Computed values

TiV₅Mn₄ (P4/mmm) | r²SCAN | average Bader charge of Ti: 0.68 e | average Bader charge of V: 0.37 e | average Bader charge of Mn: -0.63 e
Ti₂CoNi₅ (Pbam) | r²SCAN | μ_0M_s: 0.087 T | spin polarization P at the Fermi energy: -86 %
CaCuW₂O₈ (P-1) | r²SCAN | shear modulus: 42.5 GPa | Young's modulus of elasticity: 109 GPa | lateral contraction ratio ν: 0.28 | density: 6.59 g/cc | bulk modulus (K): 67.9 GPa | universal anisotropy index (5G_V/GR + KV/KR − 6): 3.0
La₄Cu₃Al (Pmm2) | r²SCAN | average Bader charge of La: 1.07 e | average Bader charge of Cu: -1.17 e | average Bader charge of Al: -0.76 e
ZrFe₄Ge₂ (Pnnm) | r²SCAN | incompressibility: 146 GPa
Ga₄TiO₈ (C2/m), Oᵢ center | r²SCAN with HSE06 band edges | unpaired-electron count n_unp at a net charge of +1: 1 | unpaired-electron count n_unp at a net charge of 0: 0.00 | unpaired-electron count n_unp at a net charge of -2: 0.00
AgZn₂GaS₄ (I-42m) | r²SCAN (remark: signs depend on the cell's orientation) | second-order nonlinear coefficient d14: -12.5 pm/V
C₂₄H₃₀S₂Se₄ (P-1) | r²SCAN+rVV10 | me* (DOS): 11 m_0 | effective density of states in the conduction band at 300 K: 8.8e+20 cm^-3 | CB1–CB2 separation: 0.17 eV | effective hole mass: 1.6 m_0 | hole DOS mass mdh: 1.8 m_0 | NV (300 K): 5.9e+19 cm^-3
(10-14) CaNi(CO₃)₂ surface (R-3), outermost layer O, subsurface O and C, from the bulk band edges | HSE06 | surface electron affinity χ: 2.18 eV
perovskite KCoF₃ | HSE06 | high-frequency dielectric constant ε∞: 2.26 | index of refraction: 1.50 | Δn: 0.000 | below-gap reflectance: 0.040 | electronic part of the polarisability (αel): 4.73 Å³ per formula unit [expt.: electronic permittivity = 2.18 (infrared reflectivity fit), refractive index = 1.468 (powder, at 589 nm, grain immersion)]
Sc3BO6 (Cmc21) | r²SCAN (remark: signs depend on the cell's orientation) | purely electronic Pockels coefficient r23: -0.35 pm/V | purely electronic Pockels coefficient r13: -0.36 pm/V | purely electronic Pockels coefficient r42: -0.34 pm/V | purely electronic Pockels coefficient r51: -0.36 pm/V | purely electronic Pockels coefficient r33: 0.59 pm/V
SrTiGe₂O₇ (C2) | r²SCAN | incompressibility: 121 GPa
ZrTiNi₂Cu₂Al₂ (P-4m2) | r²SCAN | Zr 4d contribution to N(EF) in states per eV per Zr atom: 0.76 | Ti 3d contribution to N(EF) in states per eV per Ti atom: 0.76 | Ni 3d contribution to N(EF) in states per eV per Ni atom: 0.46 | Cu 3d contribution to N(EF) in states per eV per Cu atom: 0.16 | Al 3p contribution to N(EF) in states per eV per Al atom: 0.26
polar orthorhombic HfO₂, phosphorus hopping between interstitial positions, 5+ charge state | RPA+ on r²SCAN's orbitals (remark: this method missed its lab check) | diffusion barrier along [0 0 1]: 1.44 eV
VSiTe (P4/nmm) | r²SCAN with spin–orbit coupling | magnetic anisotropy constant K: 0.59 MJ/m³
Cs₂CeAcSe₄ (P2/m) | HSE06 | theoretical electronic band gap: 3.04 eV
BaZn₂O₃ (Immm), Fe(Zn) center, at the defect's most favorable μ limit | r²SCAN with HSE06 band edges | ΔEf(q = +2) with the Fermi energy at the VBM: -2.74 eV | ΔEf(q = +1) with the Fermi energy at the VBM: -1.87 eV | ΔEf(q = 0) with the Fermi energy at the VBM: 0.66 eV
(010) BaMgH₄ surface (Cmcm), outermost layer 2 H, subsurface Ba | r²SCAN | theoretical surface gap: 2.82 eV
(111) Zr₃P surface (P4₂/n) | r²SCAN | surface formation energy: 1.87 J/m2
Na₃DyCl₆ (P2₁/c), Mg(Na) center, 2a (0, 0, 0), allowed μi giving the lowest defect ΔHf | r²SCAN+rVV10 with HSE06 band edges (remark: further charges may be stable) | formation energy with the Fermi level at midgap: -0.97 eV
TiZn₂Al (P4/mmm) | r²SCAN | electron–phonon coupling constant times mean square phonon energy (r2SCAN, including any spin–orbit correction): 116 meV² | electron-phonon-coupling-weighted log-average phonon energy: 22.7 meV
Ba2Se3 (Cmc21) | r²SCAN | band gap Eg neglecting spin-orbit coupling (r2SCAN): 1.65 eV
Ta₂Sn₂S₇Se (P3m1) | r²SCAN+D3(BJ) | unit cell dimension a: 3.530 Å | c: 23.92 Å | density: 5.806 g/cc | average nearest-neighbor distance: 2.524 Å | shortest S–neighbor distance in the first coordination shell: 2.487 Å | maximum distance from S to its first-shell neighbors: 2.537 Å
Ag₂InGaS₄ (C2/m) | r²SCAN (remark: doubtful) | mh* (harmonic average over directions): 0.656 m_0
La₆N₅S (C2/m) | r²SCAN | principal EFG component Vzz at the S site: 0.37 ×10²¹ V/m² | η of the EFG at S: 0.66 | magnitude of the S quadrupole coupling constant: 0.614 MHz | highest-frequency S NQR line: 0.328 MHz
Cs₃KRb₂S₆ (Imm2) | r²SCAN | θD^el: 119.2 K
orthorhombic IrGe(011) on monoclinic MoO₂(100), lattice match 2 | r²SCAN+rVV10 | work per unit area to separate the interface into two free surfaces: 1.15 J/m2 | minimum distance across the interface d_min: 1.85 Å | CPD: 0.525 eV
Na₂AgAuS₂ (P-6m2) | HSE06 (remark: without LO-TO splitting) | highest phonon wavenumber at q = 0 (without LO–TO splitting): 225 1/cm
ferroelectric LiNbO₃, Cr(Li) center, at the defect's most favorable μ limit | r²SCAN with HSE06 band edges (remark: further charges may be stable) | ΔEf(q = +5) with the Fermi energy at the VBM: -12.41 eV | ΔEf(q = +4) with the Fermi energy at the VBM: -11.10 eV | ΔEf(q = +3) with the Fermi energy at the VBM: -9.64 eV | ΔEf(q = +2) with the Fermi energy at the VBM: -7.75 eV
TeSe₅ (C2) | r²SCAN+rVV10 | band gap pressure coefficient: -198 meV/GPa | theoretical band gap volume deformation potential: 3.18 eV | theoretical direct band gap deformation potential ∂Eg,dir/∂ln V: 3.83 eV | bulk modulus (K): 16.1 GPa
In6ReO12 (R-3) | r²SCAN and HSE06 | static dielectric constant κ: 27.2
Ca₂Rh₁₂Si₇ (P-6) | r²SCAN | interband part of Im ε(ω) at a photon energy of 3 eV: 13 | interband part of Im ε(ω) at a photon energy of 5 eV: 6.2